optPBE-vdW gives orthorhombic Nb11Os (Immm) (12 GPa) an atomic volume of 17 Å3/atom.

DFT (PBEsol) gives trigonal AlBPSb (P3m1) an atomic volume of 19 Å3/atom.

MACE-MPA-0 (machine-learned potential) gives monoclinic YPbGe (Pm) an atomic volume of 25 Å3/atom.

r2SCAN+U gives orthorhombic Fe2Mo3O12 an atomic volume of 17 Å3/atom.

revTPSS predicts that trigonal Hf5TaSiC3 (P3m1) has an atomic volume of 16 Å3/atom.

DFT (r2SCAN) gives tetragonal TiNb2CN2 (I4/mmm) an atomic volume of 11 Å3/atom.

hybrid DFT (HSE06) gives RhSn2 (Fm-3m) an atomic volume of 21 Å3/atom. Experiment gives RhSn2 (I4/mcm) a volume of 19.25 Å³/atom (diffraction).

r2SCAN+rVV10 predicts that rhombohedral SrAgSCl (R-3m) has an atomic volume of 25 Å3/atom.

DFT (r2SCAN) gives monoclinic TaNb5C3 (Cm) an atomic volume of 14 Å3/atom.

DFT (r2SCAN) gives tetragonal Cs2CuMnCl6 (I4/mmm) an atomic volume of 26 Å3/atom.

HISS gives CoTe5 (P2/m) (at 3 GPa) an atomic volume of 26 Å3/atom.

r2SCAN+rVV10 predicts that orthorhombic Fr3InP2 (Ibam) has an atomic volume of 39 Å3/atom.

r2SCAN+U predicts that orthorhombic InVO3 (Pbcm) has an atomic volume of 18 Å3/atom.

DFT (r2SCAN) predicts that triclinic KAg2ZrF8 (P-1) has an atomic volume of 16 Å3/atom.

DFT (PBEsol) predicts that orthorhombic Ni5PdGe3 (Amm2) has an atomic volume of 12 Å3/atom.

DFT (r2SCAN) predicts that orthorhombic Ca2CoIrN2 (Pmmm) has an atomic volume of 16 Å3/atom.

hybrid DFT (HSE06) gives tetragonal LiHg2BSe4 (I-4) an atomic volume of 23 Å3/atom.

r2SCAN+rVV10 gives NaBa7Bi3Te3 (R3) an atomic volume of 41 Å3/atom.

r2SCAN+rVV10 predicts that tetragonal Hg2CdTe2S (I-4m2) has an atomic volume of 31 Å3/atom.

r2SCAN+rVV10 predicts that LiCaYBr6 (P-31c) has an atomic volume of 29 Å3/atom.

r2SCAN+rVV10 predicts that rhombohedral YCr2AlO6 (R3) (R3 atomic arrangement with 62% mixed pairs) (remark: not the ground state) has an atomic volume of 10 Å3/atom.

DFT (r2SCAN) gives orthorhombic SrCd2YTe4 (Cmmm) an atomic volume of 32 Å3/atom.

DFT (r2SCAN) gives tetragonal MoNi5Al4 (P4/mmm) an atomic volume of 12 Å3/atom.

DFT (PBEsol) predicts that MgCN2 (R-3m) (-1% biaxial strain in the (11-20) plane) has an atomic volume of 11 Å3/atom.

PET-OMAD-S (machine-learned potential) predicts that trigonal Ca2Zn4S5Te (P3) has an atomic volume of 24 Å3/atom.

PET-OMAD-S (machine-learned potential) gives monoclinic In2Al2NP3 (C2) an atomic volume of 20 Å3/atom.

DFT (r2SCAN) gives tetragonal Li2SrCeF8 (I-4) an atomic volume of 13 Å3/atom.

r2SCAN+rVV10 predicts that trigonal HgCdS2 (P3m1) has an atomic volume of 25 Å3/atom.

PET-OMat-S (machine-learned potential) predicts that cubic MnPtPdSn (F-43m) (4 GPa) has an atomic volume of 16 Å3/atom.

MS-B86bl predicts that 1T''-NbTe2 (biaxially strained by +1.5% in the (010) plane) has an atomic volume of 28 Å3/atom. Experimentally, unstrained NbTe2 (C2/m) has a volume of 26.20 Å³/atom (diffraction).

TPSS predicts that tetragonal Na3AlF6 (I4/mmm) has an atomic volume of 15 Å3/atom. Experiment gives Na3AlF6 (P21/c) a volume of 11.72 Å³/atom (diffraction).

r2SCAN+rVV10 gives hexagonal La3NiSn (P6_3/mmc) an atomic volume of 28 Å3/atom.